DFT results

crystal, symmetry, case, experiment, functional, remark, result
TiNbCN, P3m1, -, -, AM05, doubtful: it includes the strain energy of another functional's geometry, enthalpy of formation -0.79 eV/atom
hessite (Ag₂Te), -, -, "density 8.4 g/cm³ (hessite, monoclinic, specific gravity of mineral), cohesive energy 2.82 eV per atom (heats of formation)", r2SCAN+rVV10, -, calculated density 8.45 g/cm3; formation energy with respect to competing phases -46 meV per atom; cohesive energy of the solid 3.03 eV/atom; N(E_F) 0.01 per eV per atom
Hf₂(CN₂)N₂, "P-3m1, No. 164", -, -, r2SCAN+rVV10, -, K_0 183 GPa
AlWN3, Cc, -, -, r2SCAN meta-GGA, -, enthalpy of formation -0.75 eV/atom
ordered AgIn₀.₅Ga₀.₅, "P4/mmm, No. 123", -, -, SevenNet-0 (machine-learned potential), doubtful: it relaxed to a cell whose proportions differ from the given one's by over 8%, enthalpy of formation 0.00 eV/atom
Rb2MoSe4, Pnma, -, -, HSEsol, -, cell volume per atom 32.6 Å³/atom
SrGa₂S₄, "Fddd, No. 70", -, -, r2SCAN meta-GGA, -, calculated density 3.56 g/cm3; formation energy with respect to competing phases -51 meV per atom; cohesive energy of the solid 4.13 eV/atom
TlInCl₂, "Amm2, No. 38", -, -, r2SCAN+rVV10, -, cell volume per atom 28.9 Å³/atom
K₄V₂O₇, "C2/m, No. 12", -, -, r2SCAN+U, -, cell volume per atom 18.9 Å³/atom
Gd₅Au₁₀Cd₃In₂, "I4/mmm, No. 139", -, -, r2SCAN meta-GGA, -, enthalpy of formation -0.71 eV/atom
Mn₂Sc₂O₇, "Fd-3m, No. 227", -, -, r2SCAN meta-GGA, -, computed smallest valence-to-conduction band separation at the same k-point 2.28 eV
Na₂Ni₃(PO₄)₂(OH)₂, "C2/m, No. 12", -, -, r2SCAN meta-GGA, -, cell volume per atom 10.1 Å³/atom
LiHfON, "Pmmn, No. 59", -, -, r2SCAN+D4, -, magnetic moment 0.00 μ_B/atom
TaNi6Al, Fm-3m, -, -, r2SCAN meta-GGA, -, enthalpy of formation -0.38 eV/atom
Sc₂InGaN₄, "Pmmm, No. 47", -, -, GGA-PBEsol, -, computed minimum direct band gap 0.312 eV
Hf₂CN, "R-3m, No. 166", -, -, r2SCAN meta-GGA, -, magnetic moment 0.00 μ_B/atom
NaBiZr₂O₆, "R3, No. 146", (10-10)-plane biaxial strain: -2%, -, GGA-PBEsol, -, static relative permittivity 32.0
URuB₄, "Cmmm, No. 65", -, -, r2SCAN meta-GGA, -, largest site-resolved magnetic moment 1.53 Bohr magnetons; magnetisation μ_0M 0.00 T; absolute DOS spin polarization at E_F 0.0 %; magnetic energy difference ΔE = E_other − E_FM (lowest-energy other order) -5 meV per magnetic atom
chalcopyrite CdGeAs₂, -, -, band gap 0.53 eV (0 K), HSE06 hybrid DFT, -, computed bandgap 0.52 eV
Ca₄Hg₃Fe₂O₁₀, "R-3m, No. 166", -, -, r2SCAN+U, -, calculated density 5.89 g/cm3; formation energy with respect to competing phases 29 meV per atom
Cu3In2GaO6, C2/m, -, -, GGA-PBEsol, -, calculated density 6.378 g/cm3; mean NN distance 1.904 Å; lattice parameter a 5.533 Å; lattice parameter b 9.592 Å; c lattice constant 6.044 Å; conventional unit cell angle β 108.0 deg
ordered Si₀.₅Ge₀.₅C₇, "Imm2, No. 44", (001)-plane biaxial strain: -1.5%, -, GFN1-xTB (tight binding), -, computed bandgap 3.19 eV
Zn₂Ge₂As₃P, "Fmm2, No. 42", -, -, HSE06 hybrid DFT, -, computed bandgap 0.29 eV
L12 ScPd₃, "Pm-3m, No. 221", -, volume 15.50 Å³/atom (diffraction), WC, -, cell volume per atom 15.4 Å³/atom